Computed values

Y6Ge2SiTe3 (C2/m) | r²SCAN+rVV10 | elastic constant C$_{44}$ 65.7 GPa | elastic constant C$_{55}$ 39.4 GPa | elastic constant C$_{66}$ 32.8 GPa | elastic constant C$_{15}$ 14.5 GPa | elastic constant C$_{25}$ -7.1 GPa | elastic constant C$_{35}$ -7.1 GPa
Cs2PdF6 (Fm-3m) | DFT-r2SCAN | volume 20.3 Å³/atom [experiment: volume 20.25 Å³/atom (diffraction)]
Na2ScAsSe2S2 (P2/m) | PET-MAD-S 1.6 (machine-learned potential) | bulk modulus K 49 GPa
V1.25In0.75O3 (C2/c), random alloy | r²SCAN+U | mean first-shell distance R for V–O pairs 2.05 Å | mean first-shell distance R for In–O pairs 2.17 Å
scandium sesquitelluride (Sc$_2$Te$_3$) (#166) | r²SCAN+rVV10 | formation energy -1.38 eV atom⁻¹
MgSr$_2$BaSe$_4$ (#63) | r²SCAN+rVV10 | mean net atomic charge of Ba from Bader analysis 1.49 e | mean net atomic charge of Sr from Bader analysis 1.50 e | mean net atomic charge of Mg from Bader analysis 1.64 e | mean net atomic charge of Se from Bader analysis -1.53 e
LaCa$_5$Sr$_4$ (#123) | DFT-r2SCAN | minimum calcium–lanthanum bond distance d$_{min}$ 3.82 Å | minimum strontium–calcium bond distance d$_{min}$ 4.08 Å | Ca–Ca nearest-neighbor distance 4.12 Å | Sr–Sr nearest-neighbor distance 4.12 Å
YHBrI (P63mc), sheet, 4 layers | r²SCAN+D3(BJ) | cleavage energy 0.25 J/m²
BaCaCoN2 (C2/m) | DFT-r2SCAN | bulk modulus K 58 GPa
CS2 (P42/mnm) | HSE06+D3 | electron effective mass 1.54 mₑ
strontium titanium trioxide (SrTiO$_3$) (#148) | r²SCAN shifted to the HSE06 gap | direct absorption onset at α = 1 μm⁻¹ 5.42 eV | calculated absorption onset relative to the band gap 0.02 eV | direct absorption onset at α = 10 μm⁻¹ 5.61 eV | coefficient of direct absorption for 589 nm light 0.00 per μm | photovoltaic efficiency limit of a 0.5 μm film from direct optical transitions 0.0 %
Pt$_4$YMg (#216) | DFT-r2SCAN | average DOS within approximately ±0.2 eV of the Fermi level 0.402 states/eV per atom | Voigt–Reuss–Hill shear modulus 70.65 GPa | Young's modulus E in the Hill approximation 187.1 GPa | elastic stiffness coefficient c$_{11}$ 252.0 GPa | elastic stiffness coefficient c$_{12}$ 140.5 GPa | elastic stiffness coefficient c$_{44}$ 82.78 GPa
germanium-silicon-tellurium-selenium glass (5 at.% Ge, 7 at.% Si, 61 at.% Te and 27 at.% Se) | r²SCAN+rVV10 (remark: a learned potential made the glass) | density 5.03 g/cm3
Sr2Ag7 (R-3m) | DFT-r2SCAN | density of states at the Fermi energy 0.48 per eV per atom
ZrCuCsS$_3$ (#63), structure relaxed at the r²SCAN level | B3LYP | calculated bandgap energy 1.91 eV [experiment: band gap 1.42 eV (diffuse reflectance)]
Rh$_3$MoV$_2$ (#123) | DFT-r2SCAN | mean Bader atomic volume of vanadium 9.8 Å^3 | mean Bader atomic volume of molybdenum 13.6 Å^3 | mean Bader atomic volume of rhodium 16.4 Å^3
PuNpLi$_2$Br$_8$ (#2) | r²SCAN+rVV10 | Np-projected spin moment magnitude from a calculation with spin-orbit coupling 3.59 μ_B | Pu-projected spin moment magnitude from a calculation with spin-orbit coupling 4.63 μ_B | net μ$_{spin}$ (SOC) 8.74 μB per formula unit
SnMgAsSb (#160) | DFT-r2SCAN | electron effective mass 0.06 mₑ
Cu2HgGeSe2Te2 (Fmm2) | DFT-PBEsol | min. optical phonon freq. at Γ (imag. as negative) 30.75 cm-1
Tc$_2$N (#194), (0001) surface plane | DFT-r2SCAN | WF 5.75 eV
HfNa$_2$S$_3$ (#15) | DFT-HSE06 | net magnetic moment μ 0.00 μB per atom
Ag$_5$PO$_4$Te (#129) | DFT-r2SCAN | Ag root mean square displacement (1D RMSD) at 298 K 0.145 Å | P root mean square displacement (1D RMSD) at 298 K 0.099 Å | O root mean square displacement (1D RMSD) at 298 K 0.118 Å | Te root mean square displacement (1D RMSD) at 298 K 0.108 Å
sodium iron arsenide (NaFeAs) (#129) | DFT-r2SCAN | max. atomic moment 2.96 μ_B | μ$_{0M}$ 0.00 T [experiment: ordered moment 0.17 μB (for Fe)]
MnBiSe$_2$Br (#62) | r²SCAN+rVV10 | Bi 6s orbital occupancy per atom 1.9 | occupied Bi 6s band centre relative to the VBM -10.46 eV | Bi 6p orbital occupancy per atom 2.3 | Mn 3d orbital occupancy per atom 5.3 | occupied Mn 3d band centre relative to the VBM -2.78 eV | Se 4p orbital occupancy per atom 4.7